Computed values

| formula | symmetry | system | method | computed E$_{g}$^dir [eV] | experiment |
|---|---|---|---|---|---|
| SnGeSSe$_{3}$ | P3m1, no. 156 | -2.4% (0001) biaxial strain, out-of-plane dimension fixed | r²SCAN+D3(BJ) | 0.763 | - |
| AlAs (aluminum arsenide) | F$\bar{4}$3m, no. 216 | in the AlP lattice | GW (G0W0@PBE) | 3.707 | unstrained AlAs (F-43m): smallest direct gap = 3.0 eV (300 K) |
| LiZnN | F-43m | - | GW (G0W0@PBEsol) | 1.482 | band gap = 1.98 eV (photoacoustic spectroscopy) |
| tetragonal zirconium dioxide | - | - | GW (G0W0@LDA) | 5.865 | ZrO2 (tetragonal, P42/nmc): smallest direct gap = 5.87 eV (film, nanostructure, 5 nm layers in Al2O3 nanolaminate, Al2O3 absorption subtracted, optical transmission and reflection) |
| AlB$_{2}$N$_{3}$ | Fmm2, no. 42 | at a pressure of 1 GPa | r²SCAN+rVV10 | 4.118 | - |
| beta-lithium gallium oxide | - | under biaxial strain of -1% in the (010) plane | DFT (PBE) | 3.207 | unstrained LiGaO2 (orthorhombic, Pna21): band gap = 5.6 eV |
| AgBaSb | P6$_{3}$/mmc, no. 194 | - | mBJ | 0.822 | - |
| rutile SnO2 | P42/mnm | -4.5% biaxial strain in the (001) plane | HSE06@PBE | 3.203 | unstrained SnO2 (tetragonal, P42/mnm): band gap = 3.54 eV (300 K) |